Computed values

We ran r²SCAN+SOC on Au2LaSbAs (P4/nmm, #129) (at the lattice parameters of LaPd2SbAs) (remark: doubtful) and found that its density of states within about 0.2 eV of the Fermi level is 0.235 states/eV per atom.

When Hf3Te2 (I4/mmm, #139) is calculated with DFT-r2SCAN, the resistivity rise at 300 K is 0.34 % per K, the resistivity at 77 K is 13 μΩ cm, the resistivity of 8nm wire along best of three axes at 300 K is 61 μΩ cm, the current weighted mean free path at 300 K is 5.5 nm, the Drude lifetime at 300 K is 8.9 fs and the electronic thermal conductivity by Wiedemann Franz at 300 K is 12 W/(m K).

We ran DFT-r2SCAN on CrMo4V5 (P4/mmm, #123) and found that its mean Bader charge (V) is 0.60 e, its mean Bader charge (Mo) is -0.66 e and its mean Bader charge (Cr) is -0.35 e.

We ran r²SCAN with HSE06 band edges on O vacancy in Zr(PO4)F (C2/c) (site 8f at 0.16 0.01 0.41) and found that its transition level above valence band (+2/0) is 3.27 eV, its transition level below conduction band (+2/0) is 2.86 eV, its transition level above valence band (0/-1) is 5.40 eV and its transition level below conduction band (0/-1) is 0.73 eV.

We ran DFT-PBEsol on VAg3Te4 (P-43m, #215) and found that its bulk modulus is 22 GPa.

We ran r²SCAN shifted to the HSE06 gap+SOC on NaBiWMoO8 (I-4) and found that its refractive index at 589 nm (across c) is 2.36 and its refractive index at 589 nm (along c) is 2.22.

In experiments on CuHoS2 (Pnma), the volume is 20.76 Å³/atom (diffraction). We ran DFT-r2SCAN on CuHoS2 (Pnma, #62) and found that its volume is 20.4 Å³/atom.

When Sn2Mg2AsP3 (C2, #5) (temp. 600 K) is calculated with r²SCAN+rVV10, the median free path (heat carriers) is 99 nm, the median speed (heat carriers) is 2.6 km/s and the median lifetime (heat carriers) is 34 ps.